Simulation summary

Formula	Space group	Case	Functional	Result	measured
manganese(II) bromide	P3̄m1	-	r2SCAN+rVV10	volume 26 Å3/atom	-
TlP₄F	P2₁/m	-	r2SCAN+rVV10	density 4.85 g/cm^3; decomposition energy (negative if stable) 44 meV per atom; E_coh 3.51 eV/atom	-
intermetallic CaNi₂Al₃	P6/mmm	-	r²SCAN	volume 16 Å3/atom	-
Ge₂TeI₂	R3̄m	-	r2SCAN+rVV10	volume 32 Å3/atom	-
RaSiCl₆	R3̄m	-	r²SCAN	volume 26 Å3/atom	-
molybdenum phosphide	P6̄m2	-	PET-OMAD-S (machine-learned potential)	volume 14 Å3/atom	volume 14.35 Å³/atom (diffraction)
Li2NiN	P6/mmm	-	GGA-PBEsol	magnetic moment 0.0 μB per atom	-
indium aluminum selenide (In₃AlSe₆)	Cm	-	at 0 K, r2SCAN+rVV10	maximum rij^S 8.08 pm/V; maximum clamped electro-optic figure of merit n³r 145.2 pm/V; maximum clamped electro-optic figure of merit n³r/ε (ε along the field) 13.73 pm/V	-
RbCdBO₃	P2₁3	-	HSE	heat of formation -1.9 eV/atom	-
NbS₂ICl	Cm	-	r2SCAN+rVV10	conduction-band density of states effective mass 2.37 m_e; m*e along the lightest axis 0.88 m_e; effective electron mass mn* in the direction of largest mass 6.00 m_e; interband spacing to the next-higher band at the electron band edge 0.35 eV; hole density-of-states effective mass 5.33 m_e; mh* along the lightest direction 0.20 m_e	-
YZrCu4Si4	P4/mmm	-	r²SCAN	calculated energy band gap 0.0 eV	-
W3CrB2	Fmm2	-	r²SCAN	density 14.78 g/cm^3; decomposition energy (negative if stable) 78 meV per atom; E_coh 6.86 eV/atom; electronic DOS g(EF) 0.63 per eV per atom	-
lutetium scandium aluminum oxide (LuScAl₂O₆)	P3̄m1	-	r²SCAN	density 5.68 g/cm^3; decomposition energy (negative if stable) 74 meV per atom; E_coh 6.80 eV/atom	-
Na2InO2F	Pmmn	-	r²SCAN	density 4.79 g/cm^3; decomposition energy (negative if stable) 27 meV per atom; E_coh 4.06 eV/atom	-
perovskite scandium chromite	-	-	r2SCAN+U	density 4.83 g/cm^3; decomposition energy (negative if stable) 23 meV per atom	-
strontium nickel germanide (SrNi₂Ge)	P6₃/mmc	-	r2SCAN+rVV10, from the Fermi surface	average plasma frequency ωp 5.19 eV	-
fcc cobalt	-	-	GGA-PBE	K0 215 GPa	bulk modulus 182 GPa (300 K)
lithium metaborate	Pna2₁	gap: HSE06, wavelength: 589, thickness: 500	r²SCAN	calculated Kane energy parameter of the lowest vertical band-to-band transition 0.00 eV	-
lutetium palladium germanide (LuPdGe)	P6₃mc	-	GGA-PBEsol	ρ0λ along c 7.453 10⁻¹⁶ Ω m²	-
SrBr2	Pca21	-	r²SCAN	magnetic moment 0.0 μB per atom	-
Eu2CdN2	I4/mmm	-	r²SCAN	K0 89 GPa	-
BN	F-43m	-3% uniaxial strain along [110], other dimensions held	GGA-PBEsol	elastic strain energy 16.75 meV per atom; uniaxial normal stress (compression negative) -31.24 GPa	-
Cs2Mo3Te3	P-6m2	-	r2SCAN+rVV10, from the Fermi surface	average plasma frequency ωp 1.96 eV	-
VCrBeB2	P42/mnm	-	r²SCAN	volume 9 Å3/atom	-
Ti	P6/mmm	at 8 GPa	GFN1-xTB (tight binding)	volume 17 Å3/atom	Ti (P63/mmc) at ambient pressure: volume 17.66 Å³/atom (diffraction)
niobium disulfide	P6₃/mmc	two-dimensional crystal, layer number N = 1	PBE+D3(BJ)	energy of cleavage 0.6 J m-2	-
barium lanthanum copper oxide (BaLaCuO₄)	I4mm	-	r²SCAN	magnetic moment 0.0 μB per atom	-
cubic chromium nitride	-	-	r²SCAN	density 6.12 g/cm^3; decomposition energy (negative if stable) 32 meV per atom; E_coh 4.97 eV/atom; electronic DOS g(EF) 0.03 per eV per atom	density 6.14 g/cm³ (cubic, theoretical), cohesive energy 5.14 eV per atom (NaCl type)
LiYZnPo₃	Cmc2₁	-	r2SCAN+rVV10, averaged at 300 K	average hole effective mass 0.40 m_e	-
samarium magnesium silicide (Sm₂MgSi₂)	P4/mbm	-	the free ion's multiplets	effective magnetic moment of the free f ion at 300 K 1.6 μ_B	-
molybdenum trioxide-II	P2₁/m	-	r2SCAN+rVV10	calculated energy band gap 2.3 eV	MoO3 (Pnma): optical gap 3.05 eV
cesium rhodium phosphide (CsRh₂P₂)	I4/mmm	-	r²SCAN	density 5.96 g/cm^3; decomposition energy (negative if stable) -115 meV per atom; E_coh 4.54 eV/atom; electronic DOS g(EF) 0.27 per eV per atom	-